{"formula": "Zr6P5", "sg": "C2/m", "xc": "r²SCAN", "L* value": 79, "a* value": 0.00, "color parameter b*": 12, "C*ab": 12}
{"formula": "ZrO₂–TiO₂–PbO glass (50 mol% ZrO₂, 30 mol% TiO₂, 20 mol% PbO)", "xc": "r²SCAN+rVV10", "remark": "a learned potential made the glass", "density ρ [g cm⁻³]": 5.70}
{"formula": "Na₃GdI₃Br₃", "sg": "R3", "xc": "r²SCAN+rVV10", "absolute local spin moment on Gd including SOC [μB]": 6.95, "total spin magnetic moment with spin-orbit coupling [μB per formula unit]": 6.98}
{"formula": "ScIn₂CrS₆", "sg": "R3", "xc": "r²SCAN and PBEsol+U", "vibrational frequency with the highest IR intensity [cm-1]": 290, "integrated molar absorption coefficient of the strongest IR band [km/mol]": 1856, "IR intensity summed over all modes [km/mol]": 6336, "ωLO,max [cm-1]": 361}
{"formula": "CrW3O12", "sg": "P1", "xc": "r²SCAN", "calculated minimum vertical band gap in the presence of SOC [eV]": 2.01}
{"formula": "K2NiF4-type Ca₂SiO₄", "case": "S-for-O substitution (SO) (next to 2 Si), 1 out of 20", "xc": "HSE06", "c-axis length [angstrom]": 11.58, "mean dopant-site bond length (CN = 2) [angstrom]": 2.169, "per-atom volume change ΔV/V0 [%]": 6.154}
{"formula": "Cu₈Ga", "sg": "I4/mmm", "xc": "SG4", "electronic density of states near the Fermi level (within about 0.2 eV) [states/eV per atom]": 0.306}
{"formula": "Rh2CoSb", "sg": "I4/mmm", "xc": "r²SCAN+SOC", "spin magnetization μ₀M [T]": 0.44, "experiment": "saturation moment per atom 0.65 μB (tetragonal D0_22 Heusler, single crystal, 2 K, magnetometry)"}
{"formula": "Cs₂TlAlCl₆", "sg": "Fm3̄m", "case": "(111) plane strained biaxially by +0.75%", "xc": "PET-OMat-S+D3(BJ) (machine-learned potential)", "mean atomic volume [Å3/atom]": 31.3}
{"formula": "CsRbCdBr₄", "sg": "P2₁/m", "xc": "HSE06", "calculated band gap Eg [eV]": 4.39}
{"formula": "HgSb2Se2Cl2", "sg": "C2/m", "case": "+1.6% biaxial strain in the (001) plane", "xc": "r²SCAN", "wavenumber of the lowest-lying optical phonon at the Brillouin zone centre (negative if imaginary) [cm-1]": -44.80}
{"formula": "MgFe₆As₄", "sg": "P6̄m2", "xc": "AM05", "electronic density of states near the Fermi level (within about 0.4 eV) [states/eV per atom]": 1.132, "spin polarisation near the Fermi level [%]": -20.90, "largest local spin magnetic moment μ_spin [μB]": 1.447}
{"formula": "Se2S", "sg": "C2", "case": "electrons", "xc": "HSE06+SOC", "(S²σ/τ)_max at T = 300 K subject to abs(S) ≥ 100 μV/K [×10¹⁰ W/(m K² s)]": 9.3}
{"formula": "Ca₃Co₄Ge₄", "sg": "I4̄3m", "xc": "r²SCAN", "formation energy from the elements [eV/atom]": -0.44}
{"formula": "YIrH₆", "sg": "R3̄m", "xc": "r²SCAN", "wavenumber of the lowest-lying optical phonon at the Brillouin zone centre (negative if imaginary) [cm-1]": 60.85}
{"formula": "ScFe₄Ga₈", "sg": "I4/mmm", "xc": "r²SCAN", "shear elastic modulus [GPa]": 59.6, "Young modulus [GPa]": 151, "Poisson's ratio σ": 0.26, "density ρ [g cm⁻³]": 7.32, "bulk modulus [GPa]": 106, "AU": 0.26}